1. rock-salt KBr (space group Fm-3m): HSE06@PBE calculated Eg (direct) 5.624 eV [observed: band gap 7.5 eV]
2. TiO2-II (space group Pbcn): PBEsol calculated Eg (direct) 2.712 eV [observed: TiO2 (anatase, I41/amd): smallest direct gap 3.5 eV]
3. Sn₂GeSi (space group P4̄m2, #115), +3% [001] uniaxial strain: r2SCAN (remark: doubtful: the gap is so narrow that the bands may be crossed or inverted) calculated Eg (direct) 0.079 eV
4. zinc-blende ZnS (space group F4̄3m, #216): PBE0@PBE calculated Eg (direct) 4.149 eV [observed: band gap 3.6 eV (sphalerite, at Γ)]
5. BaSrTi2O6 (space group P4mm), +3% biaxial strain in the (001) plane: rSCAN calculated Eg (direct) 2.271 eV [observed: BaSrTi2O6 (alloy, Pm-3m): smallest direct gap 3.96 eV (film, optical transmittance)]
6. MgO (space group Fm-3m), +6.75% shear strain between [001] and [110]: GW (G₀W₀@PBE) calculated Eg (direct) 6.832 eV [observed: unstrained MgO (Fm-3m): band gap 7.8 eV (direct)]
7. BiAsSe₂Te, ultrathin sheet: PBEsol calculated Eg (direct) 1.227 eV
8. PtP₂ (space group C2/c, #15), lattice fixed to that of NiP₂: TPSS (remark: doubtful: the gap is so narrow that the bands may be crossed or inverted) calculated Eg (direct) 0.090 eV